Simulation summary

L12 Ni₃Al
functional: r²SCAN0
aggregate shear modulus: 66.9 GPa
E_iso: 180 GPa
ν (polycrystalline): 0.344
single-crystal elastic constant C11: 215 GPa
single-crystal elastic constant C12: 180 GPa
single-crystal elastic constant C13: 180 GPa
expt.: shear modulus 77.3 GPa (L1_2), Young's modulus 203.1 GPa (L1_2), Poisson's ratio 0.305 (cubic L12, ceramic, 300 K), C11 223 GPa (single crystal, 300 K), C12 148.6 GPa (cubic L12, single crystal)

Cr₃Rh (Pm3̄m)
functional: PET-OMat-S (machine-learned potential)
lowest zone-center optical phonon frequency (negative if imaginary): 152.6 cm^-1

ordered Hf₀.₅Zr₀.₅O₂ (Pc), Ga replacing Hf next to Sc replacing Hf, ordered alloy phase
functional: r²SCAN
remark: the host may rearrange around Ga_Hf–Sc_Hf(+1); a lower state of Ga_Hf–Sc_Hf(+1) may be missing; the host may rearrange around Ga_Hf–Sc_Hf(0)
donor level (0/+) above E_v: 0.06 eV

InGa₂AlAs₄ (P4̄2m)
functional: WC
calculated smallest valence-to-conduction band gap at the same k-point: 0.328 eV